Calculated properties

At the DFT-r2SCAN level, Pb4TiRuO8 in Cmmm, #65 shows a net spin moment of 0.14 μB per atom.
According to DFT-HSE06, Rh2WO6 in P42/mnm, #136 has a net spin moment of 0.00 μB per atom.
At the DFT-r2SCAN level, CaTiRhAgBi3 in Pmm2 shows a net spin moment of 0.00 μB per atom.
At the LC-ωPBE level, Sr2MnWO6 in P21/c, #14 (remark: not the ground state) shows a net spin moment of 0.50 μB per atom.
At the DFT-r2SCAN level, Na3Ce2NpS6 in C2/m, #12 shows a net spin moment of 0.50 μB per atom.
At the r²SCAN+U level, Li3Mn2Cr2O8 in P-1, #2 shows a net spin moment of 0.47 μB per atom.
According to DFT-r2SCAN, Co3FeO4 in Pm-3m, #221 has a net spin moment of 0.00 μB per atom.
According to DFT (LDA), WAgCoCu in F-43m, #216 (remark: doubtful) has a net spin moment of 0.15 μB per atom.
At the TPSSh level, β-oxygen in R-3m, #166 (at 1 GPa) shows a net spin moment of 1.00 μB per atom.
According to r²SCAN+U, CaPuO2(SeO3)2 in P-1 has a net spin moment of 0.17 μB per atom.
According to DFT-r2SCAN, Y3Ni8Cu in R3m has a net spin moment of 0.07 μB per atom.
Experiment gives Co0.75Mn0.25 (alloy, Fm-3m) a saturation moment per atom of 0.5 μB (magnetisation). According to DFT-r2SCAN, MnCo3 in Pm-3m, #221 has a net spin moment of 2.25 μB per atom.
According to DFT-r2SCAN, NiPt9In2 in P4/mmm has a net spin moment of 0.00 μB per atom.
At the r²SCAN+rVV10 level, MgAl2TeSe3 in P2/m, #10 shows a net spin moment of 0.00 μB per atom.
According to DFT-r2SCAN, TiRhIrCu in Pmmm has a net spin moment of 0.07 μB per atom.
At the DFT-r2SCAN level, CaLaNi10 in P6/mmm, #191 shows a net spin moment of 0.37 μB per atom.